Computed values

Na2NiPd2 (C2/m, monoclinic) was studied in HISS, where its total magnetic moment per atom equals 0.20 μ_B/atom.
Fe5In (P-3m1) was studied in SCAN, where its total magnetic moment per atom equals 2.16 μ_B/atom.
Within r²SCAN, SrMg5Sn3N8 (P1) is found to have a total magnetic moment per atom of 0.00 μ_B/atom.
Within HSE06, Ra4BaThMo2O12 (P-1, triclinic) is found to have a total magnetic moment per atom of 0.00 μ_B/atom.
copper manganese tin sulfide (I-4, tetragonal) was studied in optB86b-vdW (remark: not the ground state), where its total magnetic moment per atom equals 0.62 μ_B/atom. Experiment gives Cu2MnSnS4 (I-42m) a saturation moment per atom of 0.5875 μB (in a saturating field, 1.4 K, vibrating-sample magnetometry).
Ba2LaCu2TaO8 (P4/mmm, tetragonal) was studied in r²SCAN, where its total magnetic moment per atom equals 0.00 μ_B/atom.
Cu4CdZnP16 (P-1, triclinic) was studied in r2SCAN+rVV10, where its total magnetic moment per atom equals 0.00 μ_B/atom.
Within r²SCAN, Y2Zr4C3N3 (P2_1/m, monoclinic) is found to have a total magnetic moment per atom of 0.00 μ_B/atom.
Within r²SCAN, CuRuO4 (Pnc2, orthorhombic) is found to have a total magnetic moment per atom of 0.00 μ_B/atom.
Within HSE06, Cu2ZnSnSeS3 (P1, triclinic) is found to have a total magnetic moment per atom of 0.00 μ_B/atom.
Within r²SCAN, Nb2ON2F (Cmmm, orthorhombic) is found to have a total magnetic moment per atom of 0.00 μ_B/atom.
Within PBEsol+SOC, Zr2VIn3 (R-3m, rhombohedral) is found to have a total magnetic moment per atom of 0.17 μ_B/atom.
Within r2SCAN+rVV10, MgAl2SiP4 (I-42m, tetragonal) is found to have a total magnetic moment per atom of 0.00 μ_B/atom.
Within HSE06, CoCuAuNi2 (Pmn2_1, orthorhombic) (superlattice, 2/2 stacking) is found to have a total magnetic moment per atom of 0.73 μ_B/atom.
Within r²SCAN, Cs6CdIn6Sn6 (R-3, rhombohedral) is found to have a total magnetic moment per atom of 0.00 μ_B/atom.
Cu2GeO3 (C222_1, orthorhombic) was studied in HSE06, where its total magnetic moment per atom equals 0.00 μ_B/atom.
CdGa4Sb4Se (Cm) was studied in r²SCAN, where its total magnetic moment per atom equals 0.00 μ_B/atom.
Within r²SCAN, MnSn2S4 (Imma, orthorhombic) is found to have a total magnetic moment per atom of 0.61 μ_B/atom.
Gd3ZnO (Pm-3m) was studied in r²SCAN, where its total magnetic moment per atom equals 0.00 μ_B/atom.
Within r2SCANh, AgHg2InTe4 (I-42m, tetragonal) is found to have a total magnetic moment per atom of 0.00 μ_B/atom.
Ni3Al2Te (R-3m, rhombohedral) was studied in r²SCAN, where its total magnetic moment per atom equals 0.00 μ_B/atom.
Within r²SCAN, Cr3Ni3Pd (Cmcm, orthorhombic) (remark: the magnetic order is undecided) is found to have a total magnetic moment per atom of 0.00 μ_B/atom.
calcium manganese oxide (Cmcm, orthorhombic) was studied in r2SCAN+U, where its total magnetic moment per atom equals 0.60 μ_B/atom.
Within r²SCAN, SrCo4Al2Ge2 (P4/mmm, tetragonal) is found to have a total magnetic moment per atom of 0.00 μ_B/atom.